DFT results

When Tl2PaTaO6 (Fm-3m) is calculated with r2SCAN, the theoretical Eg (direct) is 2.12 eV and the theoretical energy gap including spin-orbit interaction is 1.98 eV. We ran r2SCAN shifted to the HSE06 gap on CoSc7Cl12 (R-3) and found that its ordinary-ray index of refraction at a wavelength of 589 nm is 1.94 and its refractive index nc at 589 nm is 2.05. We ran optB88-vdW on the (100) surface of In3Sn (I4/mmm) (9.4 Å film) (remark: doubtful) and found that its density of states within about 0.2 eV of the Fermi energy is 0.569 states/eV per atom. When TaCr3Ga2C2 (P3m1) is calculated with r2SCAN, the total spin mag. moment incl. SO coupling is 1.49 μB per formula unit. We ran r2SCAN on the (150) Fe3Al2Si4 surface (Cmcm) (spin-unpolarized) and found that its WF is 4.76 eV. When m-lanthanum orthoniobate is calculated with r2SCAN, the theoretical electronic band gap is 4.29 eV. As measured, LaNbO4 (C2/c) has a band gap of 4.35 eV (monoclinic fergusonite, powder, UV-vis diffuse reflectance). When a Pt(111) [Fm-3m]/ZnWO4(010) [P2/c] junction is calculated with r2SCAN+rVV10, the shortest film–substrate distance is 2.20 Å and the interface dipole potential is 0.80 eV. We ran r2SCAN+rVV10 with HSE06 band edges on BaAu2O4(100) [I41/a] with a MoTe2(0001) [P63/mmc] overlayer and found that its valence-band offset (MoTe2 minus BaAu2O4) is 1.66 eV and its conduction-band offset (MoTe2 minus BaAu2O4) is -0.138 eV. We ran r2SCAN on LaPd3O4 (Pm-3n) and found that its density of states at the Fermi level is 0.39 per eV per atom. We ran r2SCAN+U on Ag5Co3F12 (P-62m) (remark: metallic, and in good metals electrons carry most of the heat) and found that its bulk modulus divided by modulus of rigidity is 3.76, its longitudinal wave speed cL is 3.95 km/s, its shear wave velocity is 1.75 km/s, its Debye sound velocity vD is 1.98 km/s, its θD is 248 K and its minimum lattice thermal conductivity is 0.74 W/m-K. We ran optB88-vdW+U on EuFeCoP2 (I-4m2) and found that its mean atomic volume is 16.1 A^3/atom. We ran r2SCAN+U on Li4CrW2SbO12 (P1) and found that its valence-band separation Ev1 − Ev2 within the VBM spin channel is 0.20 eV.